{"formula": "InTaF₆", "sg": "R3̄", "xc": "r²SCAN+U", "formation energy from the elements [eV per atom]": -3.15}
{"formula": "MgSeO₃", "sg": "Pnma", "xc": "HSE06 hybrid DFT", "computed Eg (direct) [eV]": 5.93}
{"formula": "inverse Heusler Fe₂NiSi(110) surface", "case": "7.9 Å thick layer", "xc": "DFT (PBEsol)", "density of states within about 0.2 eV of the Fermi energy [states/eV per atom]": 0.866, "spin polarization P close to the Fermi level [%]": -31.99, "largest local spin magnetic moment μ_spin [μ_B]": 2.801}
{"formula": "YLi₂B₂C", "sg": "I4/mmm", "xc": "DFT (PBEsol)", "computed bandgap energy [eV]": 0.00}
{"formula": "K₂CuAuCl₆", "sg": "I4/mmm", "case": "share: 40", "xc": "HSE06 with 40% exact exchange", "HSE06 band gap with 40% exact exchange [eV]": 0.93}
{"formula": "LaCd₂Ge₂", "sg": "P3̄m1", "xc": "r2SCAN meta-GGA", "lowest zone-center optical phonon frequency (negative if imaginary) [cm⁻¹]": 60.82}
{"formula": "NaMgSb", "sg": "P4/nmm", "xc": "HSE06 hybrid DFT", "computed bandgap energy [eV]": 1.59}
{"formula": "WIrGe2", "sg": "Fm-3m", "xc": "PET-MAD-S 1.6 (machine-learned potential)", "volume [Å^3/atom]": 14.5}
{"formula": "AlB2N3", "sg": "I-4m2", "case": "-1.6% biaxial strain in the (001) plane", "xc": "DFT (PBEsol)", "Hill-averaged shear modulus GH [GPa]": 223.6, "polycrystalline Young's modulus (Hill) [GPa]": 546.9, "elastic stiffness coefficient c11 [GPa]": 738.5, "elastic stiffness coefficient c12 [GPa]": 45.72, "elastic stiffness coefficient c13 [GPa]": 182.6}
{"formula": "Cu₄V₂O₉", "sg": "P1̄", "xc": "r2SCAN meta-GGA", "computed Eg (direct) [eV]": 1.02}
{"formula": "LiTa₃C₄", "sg": "Pm3̄m", "xc": "r2SCAN meta-GGA", "net magnetization [μB per atom]": 0.00}
{"formula": "BaZn₅", "sg": "Cmcm", "xc": "r2SCAN meta-GGA", "formation energy from the elements [eV per atom]": -0.26}
{"formula": "cubic CdSe", "sg": "F4̄3m", "experiment": "CdSe (P63mc): volume 28.05 Å³/atom (diffraction)", "xc": "SCAN", "volume [Å^3/atom]": 28.7}
{"formula": "NH4GaBr4", "sg": "I41/a", "xc": "HSE06+D3", "net magnetization [μB per atom]": 0.00}
{"formula": "YAu₃F₆", "sg": "P3̄1m", "xc": "HSE06 hybrid DFT", "computed Eg (direct) [eV]": 2.39}
{"formula": "K₂GeTeO₆", "sg": "R3", "xc": "r2SCAN meta-GGA", "volume [Å^3/atom]": 14.2}